Computed values

SrCN2 (space group I4/mcm) | HSE06 | theoretical minimum direct energy gap: 4.47 eV
AgCsCl2 (space group Cmcm) | HSE06 | theoretical minimum direct energy gap: 4.18 eV
LiInSe2 (space group R-3m) | HSE06 | theoretical minimum direct energy gap: 1.87 eV [measured: LiInSe2 (Pna21): band gap 2.83 eV (300 K, UV-vis-NIR transmission)]
PtSbAs (space group P213) | HSE06+D3 | theoretical minimum direct energy gap: 0.90 eV | ρ_calc: 11.23 g/cm³
KAg2As (space group I41/amd) | HSEsol | theoretical minimum direct energy gap: 0.85 eV | ρ_calc: 4.32 g/cm³ | signed distance to the hull of all other phases (positive above): 151 meV/atom
PbAlBaH (space group P3m1) | HSE06 | theoretical minimum direct energy gap: 0.82 eV
TiCu4Te4 (space group I-42m) | r²SCAN | theoretical minimum direct energy gap: 1.31 eV
W3TiCs2O12 (space group Cm) | HSE06 | theoretical minimum direct energy gap: 4.44 eV | theoretical E_g^SOC: 4.18 eV | ρ_calc: 6.45 g/cm³ [measured: CsTi0.5W1.5O6 (alloy, Fd-3m): band gap 3.5 eV (diffuse reflectance)]
B2Se3Cl3 (space group P6/m) | HSE06 | theoretical minimum direct energy gap: 2.46 eV
CdAl3P3Se (space group P3m1) | HSE06 | theoretical minimum direct energy gap: 2.97 eV
Mo2NbRbTe3 (space group P21/m) | HSE06 | theoretical minimum direct energy gap: 0.43 eV
WTiZnO6 (space group R3) | HSE06 | theoretical minimum direct energy gap: 4.03 eV
BiHgF3 (space group R3m) | HSE06 | theoretical minimum direct energy gap: 3.25 eV
TaKO3 (space group Pm-3m) | HSE06 | theoretical minimum direct energy gap: 4.24 eV | ρ_calc: 7.03 g/cm³ | signed distance to the hull of all other phases (positive above): -67 meV/atom [measured: smallest direct gap 4.15 eV (295 K, spectroscopic ellipsometry), density 7.012 g/cm³ (cubic perovskite)]
Ag2SiF6 (space group Fm-3m) | HSE06 | theoretical minimum direct energy gap: 4.92 eV
elpasolite YNaCs2F6 (space group Fm-3m) | r²SCAN | theoretical minimum direct energy gap: 8.09 eV
CsOH (space group Cmc21) | HSE06 | theoretical minimum direct energy gap: 5.62 eV
delafossite-type NbCuN2 | HSE06 | theoretical minimum direct energy gap: 1.56 eV | ρ_calc: 6.21 g/cm³
SnBa2PoO6 (space group I4/m) | r2SCANh | theoretical minimum direct energy gap: 3.83 eV | ρ_calc: 7.53 g/cm³ | signed distance to the hull of all other phases (positive above): 6 meV/atom
Sn3Se2S4 (space group C2/m) | HSE06 | theoretical minimum direct energy gap: 2.07 eV
AlBaH5 (space group P21) | HSE06 | theoretical minimum direct energy gap: 4.39 eV
ZnYCsTe3 (space group Cmcm) | r2SCAN+rVV10 | theoretical minimum direct energy gap: 1.73 eV
Na2Hg2Te3 (space group I213) | HSE06+D3 | theoretical minimum direct energy gap: 1.18 eV | ρ_calc: 5.89 g/cm³ | signed distance to the hull of all other phases (positive above): 156 meV/atom
SnICl (space group Pnma) | HSE06+D3 | theoretical minimum direct energy gap: 3.11 eV | ρ_calc: 5.22 g/cm³ | signed distance to the hull of all other phases (positive above): -19 meV/atom